Tables give the electron affinity of I as 295 kJ/mol.

F's electron affinity is 328 kJ/mol.